First-principles data

Within r2SCAN, Ag2Mn2AlS6 (space group C2/m) (remark: metallic, and in good metals electrons carry most of the heat) is found to have a bulk over shear modulus of 2.71, a longitudinal sound speed of 4.49 km/s, a transverse sound speed of 2.23 km/s, a mean sound speed of 2.50 km/s, a Debye temperature of 282 K and a minimum lattice thermal conductivity of 0.71 W/(m K). Within r2SCAN, Sm3(BO3)S3 (space group P-1) is found to have a bulk over shear modulus of 2.07, a longitudinal sound speed of 5.30 km/s, a transverse sound speed of 2.87 km/s, a mean sound speed of 3.21 km/s, a Debye temperature of 368 K and a minimum lattice thermal conductivity of 0.92 W/(m K). Within r2SCAN, monoclinic As2 Ca2 Pd1 (space group C2/m) is found to have a states at the Fermi level of 0.21 per eV per atom. BaIrGe (space group P4/nmm) (+3% biaxial strain in the (001) plane) was studied in PBEsol, where its lowest optical phonon at the zone centre (negative if imaginary) equals 77.27 cm⁻¹. P-type carriers in rhombohedral In2 Mg3 Se6 (space group R3) was studied in r²SCAN with spin–orbit coupling, where its Seebeck coefficient at 900 K (doping 1e+18 per cm³) equals 703 μV/K, its Seebeck coefficient at 900 K (doping 1e+19 per cm³) equals 505 μV/K, its Seebeck coefficient at 900 K (doping 1e+20 per cm³) equals 309 μV/K and its Seebeck coefficient at 900 K (doping 1e+21 per cm³) equals 123 μV/K. Within HSE06 with spin–orbit coupling, electrons in the conduction band of tetragonal Be2 P4 Si1 Sn1 (space group I-4) is found to have a Seebeck coefficient at 300 K (doping 1e+18 per cm³) of -377 μV/K, a Seebeck coefficient at 300 K (doping 1e+19 per cm³) of -193 μV/K, a Seebeck coefficient at 300 K (doping 1e+20 per cm³) of -85 μV/K and a Seebeck coefficient at 300 K (doping 1e+21 per cm³) of -40 μV/K. monoclinic Au1 Cu2 Pd3 Sn8 (space group Pm) was studied in HSE06, where its formation energy equals -0.29 eV per atom. antiperovskite Sr3SbN (space group Pm-3m) (temperature: 300) was studied in Boltzmann equation in the hybrid HSE06, where its mean lattice thermal conductivity at 300 K by the Boltzmann equation in HSE06 equals 2.77 W/(m K), its lattice thermal conductivity in its worst direction at 300 K by the Boltzmann equation in HSE06 equals 2.77 W/(m K), its ratio of the best direction's lattice thermal conductivity to the worst's at 300 K by the Boltzmann equation in HSE06 equals 1.00 and its mean width of the phonons, as a share of their frequency, at 300 K by the Boltzmann equation in HSE06 equals 3.69 %. Within r2SCAN, tetragonal Ge2 Mg1 Th1 (space group I4/mmm) is found to have an electrons per atom (filled shells, Ge 4p) of 3.1 and a band centre from the Fermi level (filled shells, Ge 4p) of -2.23 eV. Within r2SCAN, monoclinic In6 Ni1 Rh5 (space group P2/m) is found to have an electrons per atom (filled shells, Ni 3d) of 9.0, a band centre from the Fermi level (filled shells, Ni 3d) of -1.72 eV, an electrons per atom (filled shells, Rh 4d) of 8.5, a band centre from the Fermi level (filled shells, Rh 4d) of -2.50 eV, an electrons per atom (filled shells, In 5s) of 1.0 and a band centre from the Fermi level (filled shells, In 5s) of -6.95 eV. cubic SrMg(110) covered by fcc Co(110) was studied in r²SCAN+rVV10, where its work of separation equals 2.61 J/m², its shortest distance across equals 2.69 Å and its contact potential equals 1.77 eV. Within r2SCAN, tetragonal Al6 Au2 Ca2 Si3 (space group I4mm) is found to have a plasma frequency of 3.84 eV, a rms Fermi velocity of 6.24 ×10⁵ m/s, a resistivity times mean free path of 22.9 ×10⁻¹⁶ Ω m², a lowest plasma frequency of 1.55 eV, a highest plasma frequency of 4.57 eV and a resistivity times mean free path along best axis of 16.7 ×10⁻¹⁶ Ω m². Within r2SCAN, BaTh2N3 (space group C2/m) is found to have a surface energy of the lowest termination of the easiest face of 0.69 J/m² and a work function of the lowest termination of the easiest face of 2.47 eV. orthorhombic As1 Pt1 Sr1 (space group Fdd2) was studied in HSE06, where its computed band gap equals 0.00 eV. In experiments on As1 Pt1 Sr1 (P63/mmc), the band gap is 0 eV (a metal, no gap). monoclinic Ac1 Ce3 La2 N6 (space group C2/m) was studied in r2SCAN, where its volume equals 17.7 Å³ per atom. Within PBEsol, MgTe (space group P42/mnm) is found to have a lowest optical phonon at the zone centre (negative if imaginary) of 12.72 cm⁻¹, a mean lattice thermal conductivity at 300 K of 3.191 W/(m K), a lattice thermal conductivity across the c axis at 300 K of 2.931 W/(m K), a lattice thermal conductivity along the c axis at 300 K of 3.711 W/(m K) and a mean lattice thermal conductivity at 300 K with a single isotope of each element of 3.246 W/(m K). tetragonal ordered SrS0.25Se0.75 (space group P4/mmm) was studied in r2SCAN, where its volume equals 30.1 Å³ per atom. Phosphorus-site oxygen in triclinic P2 Pt1 Si3 (space group P1) (Wyckoff position 1a at (0.94, 0.56, 0.6), chemical potentials most favourable to the defect) was studied in r²SCAN with HSE06 band edges, where its formation energy with Fermi level at valence band top (charge +1) equals 1.94 eV, its formation energy with Fermi level at valence band top (charge 0) equals 2.52 eV, its formation energy with Fermi level at valence band top (charge -1) equals 3.45 eV and its formation energy with Fermi level at valence band top (charge -2) equals 4.93 eV. rhombohedral F2 In1 V1 (space group R-3m) was studied in r²SCAN+U+rVV10, where its volume equals 18.4 Å³ per atom. tetragonal Fe1 O4 Os1 (space group I41md) was studied in r²SCAN+U shifted to the HSE06 gap, where its refractive index at 589 nm (across c) equals 3.83 and its refractive index at 589 nm (along c) equals 3.48. Within r2SCAN, monoclinic Al1 Ca5 (space group C2/m) is found to have a shear modulus of 12.8 GPa, a Young's modulus of 31.7 GPa, a Poisson ratio of 0.24, a density of 1.70 g/cm³, a hydrostatic bulk modulus of 20.1 GPa and a universal anisotropy index of 2.0. monoclinic Ag1 In1 Mg2 Se4 (space group Cm) was studied in r²SCAN+rVV10, where its electron mass (along b) equals 0.13 m_e, its electron mass (at 2° from c) equals 0.16 m_e and its electron mass (at 2° from the normal to the bc plane) equals 0.21 m_e. Within r²SCAN+rVV10 shifted to the HSE06 gap, Cs2NbCl6 (space group I4/mmm) is found to have a refractive index at 589 nm (across c) of 1.85 and a refractive index at 589 nm (along c) of 1.88. Within r2SCAN, tetragonal Ge1 Mg2 P2 Rh5 (space group P4/mbm) is found to have a permittivity at 633 nm (ε1) of -0.68 and a permittivity at 633 nm (ε2) of 14. molysite (FeCl3) was studied in r²SCAN+U+rVV10, where its elastic constant (C15) equals -1.0 GPa. Within r2SCAN, Ti2Sn (space group Cmcm) is found to have an interband ε2 (0.5 eV) of 44, an interband ε2 (0.75 eV) of 41, an interband ε2 (1 eV) of 34, an interband ε2 (1.25 eV) of 28, an interband ε2 (1.5 eV) of 27 and an interband ε2 (2 eV) of 20. Within r2SCAN, monoclinic Ca1 F6 Nb1 (space group C2) is found to have a volume of 15.5 Å³ per atom. I41/amd BaCu2O2(112) on Fm-3m CeO2(111) was studied in r²SCAN+rVV10 with HSE06 band edges, where its valence offset (film less substrate) equals 1.74 eV and its conduction offset (film less substrate) equals 0.85 eV. BaZr(PO4)2 (space group P-3) was studied in r2SCAN, where its electron mass (in the ab plane) equals 2.9 m_e and its electron mass (along c) equals 8.6 m_e. tetragonal Au3 Ca2 Ga4 Pt1 (space group P-4m2) was studied in r2SCAN, where its volume equals 19.8 Å³ per atom. Within PBEsol, orthorhombic Cd3 Se2 Te2 Zn1 (space group Amm2) is found to have a bulk modulus of 48 GPa. Within r2SCAN, hexagonal As2 Co5 (space group P63cm) is found to have a states at the Fermi level per eV per atom of its element (Co 3d) of 0.77, a states at the Fermi level per eV per atom of its element (As 4s) of 0.031 and a states at the Fermi level per eV per atom of its element (As 4p) of 0.18.